Computed values

B<sub>6</sub>CLi (Amm2, no. 38) was studied in HSE06, where its formation energy equals -0.19 eV atom⁻¹.
MnS<sub>5</sub>Sr<sub>2</sub>U (Cmc2<sub>1</sub>, no. 36) was studied in r2SCAN, where its formation energy equals -1.95 eV atom⁻¹.
GdKSe<sub>2</sub> (R-3m, no. 166) was studied in SevenNet-0 (machine-learned potential), where its formation energy equals -1.79 eV atom⁻¹.
Within r2SCAN, nickel orthogermanate (Fd-3m, no. 227) is found to have a formation energy of -1.50 eV atom⁻¹.
Al2S2Se (I41md) was studied in PBEsol, where its formation energy equals -0.98 eV atom⁻¹.
F<sub>3</sub>OSb (P4<sub>2</sub>/mnm, no. 136) was studied in r2SCAN+rVV10, where its formation energy equals -2.13 eV atom⁻¹.
Within vdW-DF2, monoclinic nickel diphosphide is found to have a formation energy of -0.30 eV atom⁻¹. When it is measured, the formation enthalpy is -129 kJ/mol (powder, thermochemical tables).
vacancy-ordered double perovskite rubidium hexabromotellurate(IV) (Fm-3m, no. 225) was studied in MS2, where its formation energy equals -1.10 eV atom⁻¹.
Within r2SCAN, NaPdCd10In2 (Ibam) (no spin) is found to have a formation energy of -0.13 eV atom⁻¹.
Within BEEF-vdW, CeSeBr (P4/nmm) (remark: doubtful: it includes the strain energy of another functional's geometry) is found to have a formation energy of -1.82 eV atom⁻¹.
Ir2B3 (P63/mmc) was studied in r2SCAN, where its formation energy equals -0.15 eV atom⁻¹.
Co<sub>2</sub>Ir<sub>3</sub>Rh<sub>4</sub> (C2/m, no. 12) was studied in r2SCAN, where its formation energy equals 0.02 eV atom⁻¹.
Within r2SCAN+rVV10, C<sub>5</sub>H<sub>5</sub>Ag<sub>2</sub>Cl<sub>2</sub>NS (P2<sub>1</sub>/c, no. 14) is found to have a formation energy of -0.21 eV atom⁻¹.
Within r2SCAN+rVV10, S24AsBr3 (R3m, #160) is found to have a formation energy of -0.07 eV atom⁻¹.
LuRb<sub>2</sub>SbTe<sub>4</sub> (P2/m, no. 10) was studied in PBEsol, where its formation energy equals -0.91 eV atom⁻¹.
Au<sub>8</sub>Br<sub>8</sub>Cs<sub>8</sub>I<sub>15</sub>Mn (P1, no. 1) was studied in HSEsol, where its formation energy equals -0.88 eV atom⁻¹.